Simulation summary

compound & space group & case & experimental value & method & remark & result \\
\hline
Rb3Ce(PO4)2 & P-3m1 & - & - & r2SCAN+U & - & calculated least direct gap 2.22 eV \\
PrTaO$_4$ & #14 & - & - & r²SCAN & - & field gradient Vzz (Ta) 11.3 ×10²¹ V/m²; field gradient's asymmetry (Ta) 0.67; quadrupole coupling size (Ta) 864 MHz; highest NQR line (Ta) 176 MHz \\
A-site-ordered BaYMn$_2$O$_6$ & #12 & - & - & r2SCAN+U & - & electrons per atom (filled shells, O 2p) 5.1; band centre from the Fermi level (filled shells, O 2p) -3.44 eV \\
La$_2$BiTe(100) surface & #141 & - & - & r2SCAN+rVV10 & - & work function 3.02 eV \\
amorphous HfO$_2$ covered by crystalline TaAlN$_2$, interfacial oxygen 4.5 nm⁻² & - & - & - & r2SCAN with HSE06 band edges & a learned potential made the glass; doubtful & hole barrier 3.951 eV \\
Ca$_{10}$Bi$_4$O$_3$ & #139 & - & - & r2SCAN+rVV10 & - & shear modulus 27.1 GPa; Young's modulus 68.6 GPa; Poisson ratio 0.27; density 5.21 g/cm³; hydrostatic bulk modulus 46.6 GPa; universal anisotropy index 1.5 \\
ordered Cd$_{0.25}$Hg$_{0.75}$Se & #8 & - & - & HSE & - & calculated band gap 0.24 eV \\
Ti$_3$IrAl$_2$C & #227 & - & - & r²SCAN & - & volume 13.8 Å³ per atom \\
PdCu & #166 & - & PdCu (Pm-3m): volume = 13.34 Å³/atom (diffraction) & MACE-MPA-0 (machine-learned potential) & - & volume 13.9 Å³ per atom \\
La4IrSn2 & C2/m & - & - & r²SCAN & - & states at Fermi level with spin-orbit coupling 0.95 per eV per atom \\
scheelite-type CsTcO$_4$(001) surface & - & 13.9-Å-thick slab & - & SOGGA & doubtful: it includes the strain energy of another functional's geometry & surface energy 0.11 J/m² \\
Mg2C & Fm-3m & - & bulk modulus = 87 GPa (cubic) & vdW-DF-cx & - & bulk modulus 88 GPa \\
ordered AuSe$_{0.5}$S$_{0.5}$ & #8 & positive charge carriers (holes) & - & r2SCAN + spin-orbit coupling & The undoped crystal's own electrons and holes change the coefficient by 10 μV/K or more up to 10¹⁸ per cm³ at 300 K, up to 10¹⁹ at 600 K and up to 10²⁰ at 900 K, and the second set's often at heavier doping and lower temperature too. Those values, of which some even have their sign reversed, hang on the gap, and on giving electrons and holes the same relaxation time. r2SCAN usually makes a gap too narrow. HSE06 gives these bands a gap of 0.55 eV & Seebeck coefficient at 300 K (doping 1e+18 per cm³) 409 μV/K; Seebeck coefficient at 300 K (doping 1e+19 per cm³) 346 μV/K; Seebeck coefficient at 300 K (doping 1e+20 per cm³) 163 μV/K; Seebeck coefficient at 300 K (doping 1e+21 per cm³) 44 μV/K \\
TiCoAl2 & Cmcm & - & - & r²SCAN & - & unscreened plasma energy of free electrons 3.73 eV; least unscreened plasma energy over polarisations 2.96 eV; lowest plasmon 17.03 eV; sunlight absorbed by an opaque piece 46 %; daylight through a 10 nm film 27 %; width of hyperbolic range 0.00 eV \\
Sr$_2$AgSn$_2$ & #12 & - & - & r²SCAN & - & unscreened plasma energy of free electrons 2.76 eV; least unscreened plasma energy over polarisations 1.95 eV; lowest plasmon 11.45 eV; sunlight absorbed by an opaque piece 55 %; daylight through a 10 nm film 27 %; width of hyperbolic range 0.06 eV \\
tetragonal SrWO$_4$ & - & - & - & r²SCAN & - & mean Bader basin volume (Sr) 16.4 Å³; mean Bader basin volume (W) 10.4 Å³; mean Bader basin volume (O) 15.3 Å³ \\